Computed values

1. Sm3CBr5 (P-1): r2SCAN+rVV10 (remark: 4f levels left out) energy above hull (E_hull) 0.0 meV atom⁻¹, density ρ 5.50 g/cm3
2. LiLuRhSb (F-43m, no. 216), lattice fixed to that of LiScRhSb: DFT-HSE06 average electron effective mass 0.33 m_e
3. Cu4InGaAl2S8 (Amm2, no. 38): DFT-HSE06 atomic volume 19.3 Å3/atom
4. Na3RuBr7 (Cm, no. 8): r2SCAN+rVV10 electron effective mass along a 2.1 m_e, electron effective mass along b 4.2 m_e
5. ZrCo2Al5 (I4/mmm, no. 139): DFT-r2SCAN avg. Im ε_inter for λ from 800 to 2500 nm 28
6. Na4BiSc3S8 (R-3m): DFT-r2SCAN energy above hull (E_hull) 17 meV atom⁻¹, atomization energy per atom 4.36 eV atom⁻¹, density ρ 3.40 g/cm3, E_form (SOC) -1.693 eV atom⁻¹
7. BaSiAs2 (I-42d, no. 122), (102) surface plane: r2SCAN+rVV10 surface energy 0.75 J/m2
8. Fe3CoN4 (P-43m), +1% biaxial strain in the (001) plane: DFT-PBEsol electronic DOS in a window of about ±0.2 eV centered on the Fermi energy 0.537 states/eV per atom, strain-induced change in total energy 1.583 meV atom⁻¹, mean biaxial stress (tension positive) 2.791 GPa
9. YPt2Si2 (P4/nmm), (001) surface, ending in Pt over 2 Si: DFT-r2SCAN work function φ 4.88 eV
10. InPd (P63/mmc, no. 194), lattice fixed to that of InCu: DFT-r2SCAN average distance from each atom to its closest neighbor 2.578 Å, average nearest-neighbor distance at the 8-coordinate Pd site 2.645 Å
11. P63mc AlN(10-10)/C2/c Y2GeO5(20-1) heterojunction: r2SCAN+rVV10 with HSE06 band edges hole barrier from AlN into Y2GeO5 0.99 eV, electron barrier from Y2GeO5 into AlN 0.78 eV
12. hcp nickel (P63/mmc, no. 194): DFT-HSE06 (remark: doubtful: the cell isn't fully relaxed) atomic volume 10.9 Å3/atom; vs observed: Ni (Fm-3m): volume = 10.94 Å³/atom (293 K, diffraction)